Calculated properties

* monoclinic C$_{8}$H$_{16}$Br$_{4}$S$_{2}$Te in P2$_{1}$/c, monoclinic: r2SCAN+rVV10 volume 12.4 Å³/atom
* AgMnTiS4 in Imma, -3% biaxial strain in the (001) plane: PBEsol volume 18.0 Å³/atom
* tetragonal Gd$_{2}$Pd$_{2}$O$_{5}$ in P4$_{2}$/m, tetragonal: r²SCAN volume 12.8 Å³/atom
* cubic LiRuIn$_{2}$ in Fm$\bar{3}$m, cubic: r²SCAN volume 16.9 Å³/atom; vs lab value: volume 16.69 Å³/atom (diffraction)
* monoclinic AgGaP$_{2}$O$_{7}$ in P2$_{1}$/c, monoclinic: r²SCAN volume 12.0 Å³/atom
* monoclinic Rb$_{3}$Np$_{2}$PuS$_{6}$ in C2/m, monoclinic: r2SCAN+rVV10 volume 28.5 Å³/atom
* KCu3WS4 in P21: r²SCAN volume 23.4 Å³/atom
* tetragonal TaHf$_{2}$W$_{3}$ in P4/mmm, tetragonal: PET-OMat-S (machine-learned potential) volume 18.1 Å³/atom
* hexagonal Ru$_{2}$Si in P6$_{3}$/mmc, hexagonal: SevenNet-0 (machine-learned potential) volume 13.4 Å³/atom
* Cs2PtCl2Br2 in Pmm2: PET-OMAD-S (machine-learned potential) volume 38.0 Å³/atom
* rhombohedral Mg$_{3}$Cu$_{8}$Ge in R3m, rhombohedral: r²SCAN volume 13.8 Å³/atom
* orthorhombic ScGa$_{4}$ in Imma, orthorhombic: r²SCAN volume 17.1 Å³/atom